First-principles data

[r2SCAN+DMFT at 600 K with a fixed double counting, paramagnetic] γ-Ti3O5 [C2/c]: PM-state E_gap (DMFT) = 0.0 eV, DMFT instantaneous local magnetic moment = 1.284 Bohr magnetons, DMFT persistent local moment = 0.33 Bohr magnetons; vs expt.: Ti3O5 (C2/m): band gap = 0.3 eV (single crystal, 295 K, onset of optical conductivity from polarized reflectivity)
[r2SCAN] Hf3Rh2Pd2 [C2/m]: unscreened intraband plasma energy = 3.29 eV, smallest principal value of unscreened ħω_p = 2.97 eV, lowest bulk plasmon energy = 11.80 eV, total solar absorptance of an opaque surface = 47 %, visible transmittance T_vis at a film thickness of 10 nm = 25 %, hyperbolic bandwidth = 0.00 eV
[vdW-DF2] ordered Ge0.4Si0.6 [I-4m2], neutral V(Si) (site 2 of 3), 30-atom cell: theoretical gap between the highest occupied and lowest unoccupied levels = 0.000 eV
[r2SCAN] Cu8Zn3 [C2/m]: Cu 3d orbital occupancy per atom = 9.8, normalized first moment of the occupied Cu 3d projected density of states about E_F = -3.23 eV, Zn 3d orbital occupancy per atom = 10, normalized first moment of the occupied Zn 3d projected density of states about E_F = -7.73 eV
[r2SCAN] spinel germanium(IV) nitride, Ti(Ge) (6-fold site), 1 in 24: a-axis lattice constant = 8.227 angstrom, average of the 6 shortest interatomic distances from the doping site = 2.039 angstrom, per-atom volume change ΔV/V_0 = 0.444 %
[r2SCAN+rVV10] orthorhombic InBr(010) covered by fcc Al(100), fit 2 (remark: this method failed a lab check: work of separation): ideal work of separation (W_sep) = 0.461 J m-2
[r2SCAN] Y2Pt2Si [C2/c]: worst-axis ρ_0λ = 33.8 ×10⁻¹⁶ Ω m²
[r2SCAN+rVV10] Fm-3m K2SiF6(111) on Pnma LaInO3(110), fit 2: ideal work of separation (W_sep) = 0.601 J m-2, closest atomic contact across the interface = 2.58 angstrom, interface dipole Δ = -0.258 eV